Computed values

La4In (I4/m) was studied in r2SCAN, where its bulk modulus equals 36 GPa.

Within r2SCAN+rVV10, Cd₂Hg₂Te₃Se (Pmm2, No. 25) is found to have a bulk modulus of 45 GPa.

CsKOsO4 (I-4) was studied in PBEsol, where its bulk modulus equals 16 GPa.

Within r2SCAN, NdPd2As2 (I4/mmm) is found to have a bulk modulus of 116 GPa.

Within Stillinger-Weber (force field), Zn₄HgCdSe₆ (P3m1, No. 156) is found to have a bulk modulus of 62 GPa.

LaHfIr2Al (I-4m2) was studied in r2SCAN, where its bulk modulus equals 138 GPa.

Zr₂S₃Cl (R-3m, No. 166) was studied in r2SCAN, where its bulk modulus equals 37 GPa.

Within r2SCAN, Ir₃VY₂ (R-3m, No. 166) is found to have a bulk modulus of 186 GPa.

Within r2SCAN, Mn3CoSi4 (R3) is found to have a bulk modulus of 186 GPa.

LiRbTeBr₄Cl₂ (C2, No. 5) was studied in MACE-MPA-0+D3(BJ) (machine-learned potential), where its bulk modulus equals 13 GPa.

Al(HPO4)(H2PO4)·H2O (P21/c) was studied in r2SCAN+rVV10, where its bulk modulus equals 54 GPa.

When AlN (wurtzite, P63mc) is measured, the bulk modulus is 208 GPa (powder, high-pressure XRD). zinc-blende AlN was studied in r2SCAN, where its bulk modulus equals 212 GPa.

CaTiPt (P4/nmm) was studied in r2SCAN, where its bulk modulus equals 75 GPa.

Within r2SCAN, Sc2BiP (P63/mmc) is found to have a bulk modulus of 80 GPa.

Within r2SCAN+rVV10, In₂Te₅(I) is found to have a bulk modulus of 19 GPa.

Within r2SCAN, YZn2Al2 (I4/mmm) is found to have a bulk modulus of 89 GPa.